PBEsol run on elpasolite Cs2LiYCl6 (Fm-3m), +1% uniaxial strain along [110] finished: lowest zone-center optical phonon frequency (negative if imaginary) = 38.48 cm^-1, average high-frequency dielectric constant = 3.058, polarization-averaged long-wavelength refractive index = 1.749; vs expt.: unstrained Cs2LiYCl6 (Fm-3m): refractive index 1.81 (at 305 nm)
r2SCAN run on TiSnO4 (P2/c), temperature: 300 finished: lattice thermal conductivity along the most conductive direction at 300 K (BTE, r2SCAN) = 14.11 W/m·K, κ_lat along the lowest-conductivity axis (T = 300 K, BTE, r²SCAN) = 9.56 W/m·K, lattice thermal conductivity anisotropy ratio κ_max/κ_min at 300 K (BTE, r2SCAN) = 1.48, Tr(κL)/3 of the isotopically pure material at 300 K (BTE, r2SCAN functional) = 12.06 W/m·K, mean ratio of phonon line width to phonon frequency at 300 K (DFT-BTE, r2SCAN) = 1.7 %, relative coherence contribution to the lattice thermal conductivity at 300 K (BTE, r2SCAN) = 4 %
PBEsol run on LaB6 (Pm-3m), at 5 GPa finished: length of lattice vector a = 4.094 Å, D_calc = 4.932 g/cm3, mean nearest-neighbour distance = 1.828 Å, smallest first-neighbour distance of boron = 1.632 Å, longest B–neighbour distance in the first coordination sphere = 1.741 Å, relative volume variation = -2.609 %; vs expt.: LaB6 (cubic hexaboride, Pm-3m) at ambient pressure: a = 4.156 Å (300 K, neutron powder diffraction); LaB6 (cubic, Pm-3m) at ambient pressure: density 4.76 g/cm³ (298 K)
HSE06 run on CeFeO3 (Pnma) finished: computed smallest direct band-gap energy Eg,dir = 2.21 eV, D_calc = 6.76 g/cm3; vs expt.: density 6.827 g/cm³ (perovskite, from unit-cell volume)